Calculated properties

RbPHS₃ (C2/m, monoclinic) / HSE06 hybrid DFT / calculated direct band gap 3.43 eV / calculated band gap with SOC 3.36 eV
Mg(SH)I (P6₃mc, hexagonal) / r2SCAN+rVV10 / calculated direct band gap 4.04 eV / calculated band gap with SOC 3.51 eV
CsMnPuCl₆ (P312, trigonal) / HSE06 hybrid DFT / calculated direct band gap 3.65 eV
VWO₄ (I4₁md, tetragonal) / r2SCAN+U / calculated direct band gap 0.56 eV / calculated band gap with SOC 0.59 eV
Ba2TiO4 (P21/c) / HSE06 hybrid DFT / calculated direct band gap 5.86 eV / calculated band gap with SOC 5.74 eV
Pb2MgTeO6 (Fm-3m) / r2SCAN meta-GGA / calculated direct band gap 3.45 eV / calculated band gap with SOC 3.19 eV
RbBaBr₃ (Pnma, orthorhombic) / HSE06 hybrid DFT / calculated direct band gap 5.47 eV / calculated band gap with SOC 5.36 eV / calculated min. direct gap (incl. SOC) 5.36 eV
Ruddlesden-Popper SrSm₂Al₂O₇ / HSE06 hybrid DFT (remark: 4f levels left out) / calculated direct band gap 5.41 eV
Ac2ScInO6 (P21/c) / r2SCAN meta-GGA / calculated direct band gap 4.97 eV / calculated band gap with SOC 4.63 eV
RbK2InCl6 (R3) / HSE06 hybrid DFT / calculated direct band gap 5.41 eV / calculated band gap with SOC 5.31 eV
Ba₂SrTi₃O₉ (Cmm2, orthorhombic) / HSE06 hybrid DFT / calculated direct band gap 3.64 eV / calculated band gap with SOC 3.32 eV
mercury indium sulfide thiospinel / r2SCANh / calculated direct band gap 1.80 eV [lab value: smallest direct gap 1.75 eV (optical reflection)]
MoCd8As15 (P1) / HSE06 hybrid DFT / calculated direct band gap 0.87 eV
zero-dimensional perovskite tetracesium lead hexabromide (R3̄c, rhombohedral) / optB88-vdW / calculated direct band gap 3.81 eV [lab value: optical gap 3.6 eV (powder, 295 K, diffuse reflectance)]
Bi₂CoSnO₆ (P2₁/c, monoclinic) / r2SCAN+U / calculated direct band gap 3.14 eV / calculated band gap with SOC 2.69 eV
Ag₄HgGe₂S₇ (Cc, monoclinic) / HSE06 hybrid DFT / calculated direct band gap 1.68 eV
Cs4Hg3Cl10 (I4/mmm) / HSE06 hybrid DFT / calculated direct band gap 2.51 eV / calculated band gap with SOC 1.00 eV / calculated min. direct gap (incl. SOC) 2.44 eV
Cu₂IBr (I4̄2d, tetragonal) / HSE06 hybrid DFT / calculated direct band gap 2.47 eV / calculated band gap with SOC 2.32 eV / calculated min. direct gap (incl. SOC) 2.32 eV
Ac₂Mn₂S₅ (C2/m, monoclinic) / r2SCAN meta-GGA / calculated direct band gap 1.52 eV / calculated band gap with SOC 1.26 eV
Fr₂ThBr₆ (Fm3̄m, cubic) / HSE06 hybrid DFT / calculated direct band gap 5.30 eV / calculated band gap with SOC 5.13 eV / calculated min. direct gap (incl. SOC) 5.13 eV
SrIn₂(P₂O₇)₂ (C2/c, monoclinic) / HSE06 hybrid DFT / calculated direct band gap 6.05 eV / calculated band gap with SOC 5.85 eV
laurionite-type strontium hydroxide iodide / r2SCAN meta-GGA / calculated direct band gap 4.54 eV / calculated band gap with SOC 4.36 eV
InAlO₃ (R3̄, rhombohedral) / HSE06 hybrid DFT / calculated direct band gap 4.54 eV / calculated band gap with SOC 4.33 eV
Cs₂Np₂(PO₄)F₇ (P2₁/c, monoclinic) / r2SCAN+U / calculated direct band gap 1.91 eV / calculated band gap with SOC 1.83 eV
BaNdSn₂S₆ (Pmc2₁, orthorhombic) / r2SCAN meta-GGA (remark: 4f levels left out) / calculated direct band gap 0.56 eV / calculated band gap with SOC 0.56 eV / calculated min. direct gap (incl. SOC) 0.56 eV
Sc2(SeO4)3 (P21/c) / HSE06 hybrid DFT / calculated direct band gap 6.12 eV / calculated band gap with SOC 6.12 eV
CaGd₂S₂F₄ (I4/mmm, tetragonal) / r2SCAN meta-GGA / calculated direct band gap 2.07 eV
TlSe-type thallium indium disulfide / HSE06 hybrid DFT / calculated direct band gap 1.49 eV / calculated band gap with SOC 1.28 eV [lab value: TlInS2 (layered, C2/c): smallest direct gap 2.58 eV (10 K, absorption and reflection spectroscopy), band gap 2.28 eV (fundamental absorption edge)]
CsCN₃O₆ (P2₁/c, monoclinic) / HSE06 hybrid DFT / calculated direct band gap 3.64 eV / calculated band gap with SOC 3.62 eV
Sr₂ZrGeS₅ (Cmc2₁, orthorhombic) / HSE06 hybrid DFT / calculated direct band gap 1.12 eV / calculated band gap with SOC 0.79 eV
K₂Hf₃O₆(O₂) (C2/m, monoclinic) / HSE06 hybrid DFT / calculated direct band gap 3.60 eV / ρ_calc 5.59 g cm⁻³ / ΔE vs. competing phases 43 meV/atom
Na2Zn3(SeO3)4 (C2/c) / optB86b-vdW / calculated direct band gap 3.64 eV